DFT results

Compound; Space group; System; Theory; Remark; Highest optical phonon frequency at Γ [cm-1]; experiment
Sc4InYN6; C2/m; -; DFT-r2SCAN; without LO-TO splitting; 628; -
ZrSn2S3Se3; P3m1; +1.5% uniaxial strain along [11-20]; PET-MAD-S 1.6+D3(BJ) (machine-learned potential); without LO-TO splitting; 332; -
BeCdSeTe; Pmm2; +0.5% biaxial strain parallel to (100); PET-MAD-S 1.6 (machine-learned potential); without LO-TO splitting; 458; -
Au2In3Bi2; Fmm2; -; SevenNet-0 (machine-learned potential); "doubtful: it relaxed to a cell whose proportions differ from the given one's by over 8%; without LO-TO splitting"; 94; -
AuCu₂Zn; I4̄m2; -; MACE-MPA-0 (machine-learned potential); without LO-TO splitting; 186; -
InAlBP₃; Imm2; -; SevenNet-l3i5+D3(BJ) (machine-learned potential); "doubtful: it relaxed to a cell whose proportions differ from the given one's by over 8%; without LO-TO splitting"; 687; -
B₅PAsSb₃; R3m; +1.5% (101̄0) biaxial strain, out-of-plane dimension fixed; DFT-r2SCAN; without LO-TO splitting; 723; -
Cs3NaCr2O8; P-3m1; -; DFT-r2SCAN; without LO-TO splitting; 971; -
BaGdF₅; C2/c; -; DFT-r2SCAN; without LO-TO splitting; 445; -
W2Ni; I4/mcm; -; DFT-PBEsol; without LO-TO splitting; 359; -
Ba₂NiF₆; I4/mmm; -; r2SCAN+U; without LO-TO splitting; 490; -
Sn₄SSeTe₂; R3m; +3.6% biaxial strain parallel to (112̄0); DFT-r2SCAN; "doubtful: the cells may differ in a second way, such as a distortion that only some of them made, so their differences needn't come from the stated change; without LO-TO splitting"; 201; -
Ag₂HgSnS₃Te; Cm; -; DFT-r2SCAN; without LO-TO splitting; 329; -
SbAl₃P₄; P3m1; -; DFT-PBEsol; without LO-TO splitting; 443; -
Ti₄Ta₄CrMo; P1̄; -2.4% biaxial strain parallel to (001); DFT-PBEsol; without LO-TO splitting; 253; -
wurtzite CdTe; P6₃mc; +4.5% shear deformation between [112̄0] and [11̄00]; DFT-PBEsol; without LO-TO splitting; 146; unstrained CdTe (F-43m): highest zone-centre phonon 141 cm⁻¹ (Raman scattering)
NaBiTi₂O₆; P4mm; -; DFT-r2SCAN; without LO-TO splitting; 800; -
BaSr₂AlO₄F; I4/mcm; -; DFT-r2SCAN; without LO-TO splitting; 730; -
Ti₄InGa; C2/m; -; DFT-PBEsol; without LO-TO splitting; 284; -
delafossite CuInO₂; -; uniaxial strain ε = +0.5% along [0001]; DFT-r2SCAN; without LO-TO splitting; 663; unstrained CuInO2 (3-layer polytype, R-3m): highest zone-centre phonon 678 cm⁻¹ (powder, Raman)
rock-salt YSb; Fm3̄m; -; r2SCAN+rVV10; without LO-TO splitting; 164; -
grumiplucite (Bi₂HgS₄); -; -; r2SCAN+rVV10; without LO-TO splitting; 349; -
orthorhombic Cs₂SO₄; -; -; rev-vdW-DF2; without LO-TO splitting; 1083; -
GeAs₄Te₇; P3̄m1; -; r2SCAN+rVV10; "has imaginary modes; without LO-TO splitting"; 203; -